r2SCAN run on Y2Pt4Zn3Ga in No. 115 finished: states at the Fermi level per eV per atom of its element (Y 4d) = 0.74, states at the Fermi level per eV per atom of its element (Pt 5d) = 0.22, states at the Fermi level per eV per atom of its element (Zn 3d) = 0.015, states at the Fermi level per eV per atom of its element (Ga 4s) = 0.088, states at the Fermi level per eV per atom of its element (Ga 4p) = 0.59
r2SCAN run on ZnBe2Si3N6 in No. 6 finished: net magnetic moment = 0.0 μB per atom
a thermal average over PBEsol's bands (fitted to HSE06's, with spin-orbit coupling) run on defect chalcopyrite CdAl2Te4 in No. 82 finished: electrons' conductivity mass on HSE06's bands = 0.226 mₑ
r²SCAN with HSE06 band edges run on GaAl2N3 in No. 9, gallium antisite on the aluminum site, 4a (0, 0.25, 0.5), allowed μi giving the lowest defect ΔHf finished: formation energy with Fermi level at valence band top (charge 0) = 0.05 eV
r²SCAN with HSE06 band edges run on inverse spinel Zn2SnO4 in Imma, interstitial H finished: transition level above valence band (+1/0) = 2.79 eV, transition level below conduction band (+1/0) = 0.03 eV
HSE06+SOC run on KNaTe in No. 62, p-type conduction finished: highest power factor over relaxation time (300 K) = 6.6 ×10¹⁰ W/(m K² s), highest power factor over relaxation time (600 K) = 15 ×10¹⁰ W/(m K² s), highest power factor over relaxation time (900 K) = 19 ×10¹⁰ W/(m K² s)
r2SCAN run on HoNiGe3 in No. 65, (101) surface plane, spin-unpolarized finished: surface energy = 1.2 J/m²
r2SCAN run on δ′-Ti2N, neutral titanium monovacancy, μ_Ti at the Ti-rich limit finished: unrelaxed formation energy = 4.16 eV, change of net moment = 0.0 μB
r²SCAN+rVV10 run on PtW2Te3Se3 in R3 finished: density of states within about 0.2 eV of the Fermi level = 0.678 states/eV per atom
r2SCAN run on Zr2MnNi2 in No. 71 finished: volume = 16 Å³ per atom
r2SCAN run on Cd3SSeTe in No. 44, (100) surface plane, film thickness 4.4 Å finished: calculated band gap = 2.0 eV
r2SCAN run on NiRhCu4 in P4/mmm finished: plasma frequency = 6.02 eV, rms Fermi velocity = 5.14 ×10⁵ m/s, resistivity times mean free path = 7.75 ×10⁻¹⁶ Ω m², lowest plasma frequency = 5.22 eV, highest plasma frequency = 6.39 eV, resistivity times mean free path along best axis = 6.67 ×10⁻¹⁶ Ω m²
HSE06 run on La2Ni3ZnSb4 in No. 115 (remark: doubtful: it includes the strain energy of another functional's geometry) finished: formation energy = -0.8 eV per atom
r²SCAN+U run on 6H-A phase of Ba3NiSb2O9 finished: mean on site force constant (Ba) = 93 N/m, mean on site force constant (Ni) = 151 N/m, mean on site force constant (Sb) = 614 N/m, mean on site force constant (O) = 182 N/m
HSE06+SOC run on CuGaS2 in No. 31, electrons as charge carriers finished: highest power factor over relaxation time (300 K) = 1.7 ×10¹⁰ W/(m K² s), highest power factor over relaxation time (600 K) = 7.4 ×10¹⁰ W/(m K² s), highest power factor over relaxation time (900 K) = 20 ×10¹⁰ W/(m K² s)
r2SCAN run on pseudobrookite-type MgTi2O5 finished: thermal expansion at 300 K (a) = 3.7 ppm/K, thermal expansion at 300 K (b) = 7.2 ppm/K, thermal expansion at 300 K (c) = 10.1 ppm/K [lab value: linear thermal expansion coefficient = 10.2 10⁻⁶/K (pseudobrookite, 298 to 873 K, in situ neutron powder diffraction), linear thermal expansion coefficient = 15.64 10⁻⁶/K (pseudobrookite, along c, 298 to 873 K, in situ neutron powder diffraction)]
r²SCAN+rVV10 run on amorphous Hf39Zr36La25 oxynitride with 6% N (remark: a learned potential made the glass) finished: harmonic heat capacity (500 K) = 0.384 J/(g K), harmonic heat capacity (600 K) = 0.395 J/(g K)
r2SCAN run on Sr3Al8 in No. 139 finished: formation energy = -0.3 eV per atom
r²SCAN+SOC run on YAgMgTe3 in No. 11, p-type conduction (remark: The undoped crystal's own electrons and holes change the coefficient by 10 μV/K or more up to 10¹⁸ per cm³ at 600 K and up to 10¹⁹ at 900 K, and the second set's often at heavier doping and lower temperature too. Those values, of which some even have their sign reversed, hang on the gap, and on giving electrons and holes the same relaxation time. r2SCAN usually makes a gap too narrow. HSE06 gives these bands a gap of 0.89 eV) finished: highest power factor over relaxation time (with a coefficient of at least 100 microvolt per K, 300 K) = 3.1 ×10¹⁰ W/(m K² s)
r2SCAN run on MnPdCuAu in No. 119 finished: plasma frequency = 4.04 eV, rms Fermi velocity = 6.20 ×10⁵ m/s, resistivity times mean free path = 20.6 ×10⁻¹⁶ Ω m², lowest plasma frequency = 4.03 eV, highest plasma frequency = 4.05 eV, resistivity times mean free path along best axis = 18.7 ×10⁻¹⁶ Ω m²
HSE06 run on Y3IrO6 in No. 148, oxygen monovacancy, at (0.04, 0.21, 0.4), Wyckoff 18f finished: transition level above valence band (+1/0) = 0.86 eV, transition level below conduction band (+1/0) = 2.99 eV
r2SCAN run on MgRh2Cu in No. 123 finished: resistivity times mean free path along worst axis = 8.34 ×10⁻¹⁶ Ω m², spin polarisation of current = 2 %
vdW-DF-cx run on Rh3Zn in Pmmm finished: volume = 14 Å³ per atom
r2SCAN run on La4Ru3 in C2/m finished: shear modulus = 12 GPa, Young's modulus = 35 GPa
r2SCAN run on Y3RuSn3 in C2/m finished: log moment slope with log volume = 3.50, hydrostatic bulk modulus = 81.0 GPa
r²SCAN+rVV10 run on AgSn2BrCl4 in C2/m finished: energy above hull = 32 meV/atom, cohesive energy = 3.09 eV/atom, density = 4.75 g/cm³, formation energy with spin-orbit coupling = -0.981 eV/atom
r²SCAN, of the electrons alone, at long wavelengths run on HfTi2O6 in C2/m finished: birefringence = 0.151, refractive index = 2.314
r2SCAN run on TiTa3Ir4 in P4/mmm finished: nearest neighbours (Ti–Ir) = 2.65 Å, nearest neighbours (Ta–Ir) = 2.79 Å
r2SCAN run on hexagonal WO3 in No. 191 finished: lattice constant a = 7.404 Å, lattice constant c = 3.808 Å, density = 6.388 g/cm³, mean distance to the nearest neighbour = 1.906 Å, mean distance from O to its 2 nearest neighbours = 1.906 Å [lab value: a = 7.298, c = 3.899 Å (diffraction); WO3 (monoclinic, P21/c): density = 7.2 g/cm³]
r2SCAN run on NiPtSb4 in No. 10 finished: shear modulus = 51.4 GPa, Young's modulus = 132 GPa, Poisson ratio = 0.29, density = 9.10 g/cm³, hydrostatic bulk modulus = 103 GPa, universal anisotropy index = 0.83
r2SCAN run on AlSnIrO6 in No. 163 finished: largest spin moment within a sphere = 0.74 μB
r²SCAN+rVV10 with HSE06 band edges run on NbIr3(100) (Pm-3m)/CaF2(111) (Fm-3m) interface, coincidence cell 3 (remark: this method failed a lab check: a barrier's change between two metals on one substrate) finished: electron barrier = 3.20 eV, hole barrier = 6.29 eV